Compound	Space group	System	Method	Remark	Result	observed
CdIn2PbO6	R-3	-	r2SCAN	-	calculated smallest direct gap 0.564 eV	-
Pd2V	Immm, #71	-	r2SCAN	-	mean Bader charge (V) 1.15 e; mean Bader charge (Pd) -0.57 e	-
HfO2 (−111) (baddeleyite structure) with a Ni (001) overlayer	-	-	r²SCAN+rVV10	-	spacing 1.38 Å	-
MnBiRbSe3	P21/m, #11	-	r²SCAN+rVV10	-	calculated band gap 1.73 eV	-
AlGaAu2Ca	I-4m2, #119	-	r2SCAN	-	volume 20.3 Å³ per atom	-
cesium lead triiodide	Cmcm, #63	-	r2SCAN	-	volume 47.0 Å³ per atom	CsPbI3 (Pnma): volume 47.46 Å³/atom (295 K, diffraction)
boron sulfide	Imm2, #44	-	a fit to the RPA's screening (on r²SCAN's bands)	-	inverse range of the screening 1.38 Å⁻¹	-
Nb3Co2RuSi3	P3m1	-	LAK	doubtful: it includes the strain energy of another functional's geometry	formation energy -0.14 eV per atom	-
GaCuLaSr	F-43m, #216	lattice fixed to that of CaLaCuGa	MS-B86bl	-	calculated band gap 0.00 eV	-
Pb3Sn2Si3	Cmm2, #35	-0.5% (001) biaxial strain	PET-MAD-S 1.6 (machine-learned potential)	-	energy relative to the unstrained cell 0.324 meV/atom; mean in-plane stress, positive in tension -0.320 GPa	-
Zn9Cu14Si3	R3m, #160	-	r2SCAN	-	volume 12.4 Å³ per atom	-
Zn2Li3SbO6	C2/m, #12	Co substituting for Zn	HSE06	-	transition level above valence band (+2/+1) 0.26 eV; transition level below conduction band (+2/+1) 4.29 eV; transition level above valence band (+1/0) 1.69 eV; transition level below conduction band (+1/0) 2.85 eV	-
TaYLi4O6	C2, #5	-	r²SCAN + SOC	-	valence spin splitting 4 meV; conduction spin splitting 0.00 meV; conduction spin splitting coefficient α 0.10 eV Å	-
ordered AlP0.8Sb0.2	Imm2, #44	-	GFN1-xTB (tight binding)	-	lowest optical phonon at the zone centre (negative if imaginary) 39.71 cm⁻¹	-
trigonal Rb2PtC2 (10-10) on a cubic La2Zr2O7 (110) substrate	-	-	r²SCAN+rVV10	-	work of separation 0.644 J/m²; shortest distance across 2.72 Å; interface dipole -1.23 eV	-
SnK2I4	Cmmm, #65	-	r²SCAN+rVV10	has imaginary modes	most imaginary phonon frequency -11 cm-1; highest phonon frequency 149 cm-1; highest longitudinal phonon frequency at gamma 149 cm-1	-